Calculated properties

Task: estimate the DFT-r2SCAN result for SrCa2PuO6 (space group R3).
Answer: theoretical bandgap energy 0.9 eV

Task: estimate the DFT-HSE06 result for Co$_{5}$Ni$_{3}$Fe$_{2}$ (space group No. 38).
Answer: theoretical bandgap energy 0.0 eV

Q: What does DFT-PBEsol give for Ta$_{2}$Co$_{3}$NiSi$_{6}$ (space group No. 160) (6 GPa)?
A: The theoretical bandgap energy is 0.0 eV.

Q: What does DFT-HSE06 give for Ga$_{4}$BAs$_{5}$ (space group No. 119) (-1% uniaxial strain parallel to [100])?
A: The theoretical bandgap energy is 1.2 eV.

Q: What does DFT-PBEsol give for a sheet of SnGeS4 (on the lattice of SnGeSe4)?
A: The theoretical bandgap energy is 1.0 eV.

Task: estimate the evGW0@r²SCAN result for ordered In$_{0.5}$Al$_{0.5}$P$_{0.5}$As$_{0.5}$ (space group No. 25) (+1.5% [001] uniaxial strain, lateral dimensions fixed).
Answer: theoretical bandgap energy 1.7 eV

Task: estimate the LAK result for Hf$_{3}$Zr$_{3}$GaBi$_{2}$ (space group No. 189).
Answer: theoretical bandgap energy 0.0 eV

Task: estimate the DFT-r2SCAN result for ordered TaPbSe$_{0.25}$S$_{1.75}$ (space group No. 8).
Answer: theoretical bandgap energy 0.0 eV

Task: estimate the HSE12s result for SrCu2O3 (space group Cmmm).
Answer: theoretical bandgap energy 0.0 eV

Task: estimate the DFT-HSE06 result for ordered Cd$_{0.75}$Zn$_{0.25}$S (space group No. 215).
Answer: theoretical bandgap energy 2.3 eV

Task: estimate the DFT-r2SCAN result for MgTi$_{2}$O$_{5}$ (space group No. 36).
Answer: theoretical bandgap energy 3.2 eV
Experimentally, MgTi2O5 (alloy, Cmcm) has a band gap of 3.4 eV.

Task: estimate the DFT-r2SCAN result for 4Hc-TaSe$_{2}$ (+1% (0001) biaxial strain).
Answer: theoretical bandgap energy 0.0 eV
As measured, unstrained TaSe2 (phase not stated) has a band gap of 0 eV (a metal, no gap).